First-principles data

trigonal Ti3MoAl2 [P-3m1] / r2SCAN / volume: 15.9 Å³ per atom
trigonal Mo3RhPt2 [P3m1] / HISS / volume: 15.0 Å³ per atom
hexagonal Hf2Zr2WC5 [P63/mmc] / r2SCAN / volume: 12.2 Å³ per atom
cubic ZrNiIrAl [F-43m] / r2SCAN / volume: 15.1 Å³ per atom
CaO, -0.8% (111) biaxial strain / PBEsol / volume: 13.4 Å³ per atom [experiment: unstrained CaO (Fm-3m): volume = 13.92 Å³/atom (300 K, diffraction)]
Th4N2Bi2SO [C222] / PBEsol / volume: 22.7 Å³ per atom
hexagonal TiNb2AlC2 [P63/mmc] / MACE-MPA-0 (machine-learned potential) / volume: 13.2 Å³ per atom
B8 BeTe / r2SCAN / volume: 19.4 Å³ per atom
beta-Bi2O3, +0.5% (001) biaxial strain / r2SCAN / volume: 17.5 Å³ per atom [experiment: unstrained Bi2O3 (P-421c): volume = 16.88 Å³/atom (diffraction)]
HgS [I-4m2] / PBEsol / volume: 25.5 Å³ per atom [experiment: HgS (F-43m): volume = 25.05 Å³/atom (diffraction)]
hexagonal TaOsP [P-62m] / PBEsol / volume: 14.2 Å³ per atom
Ca2LaSc [P4mm] / r2SCAN / volume: 36.8 Å³ per atom
cubic ZrAuGa [F-43m], -0.75% [001] uniaxial strain / r2SCAN / volume: 20.4 Å³ per atom
orthorhombic HfTaNbC2 [Imm2], +2% (001) biaxial strain / MACE-MPA-0 (machine-learned potential) / volume: 14.1 Å³ per atom
Cs2Au2Cd3 [C2/m] / r2SCAN / volume: 32.5 Å³ per atom
GdYP2 [R-3m] / r2SCAN / volume: 23.3 Å³ per atom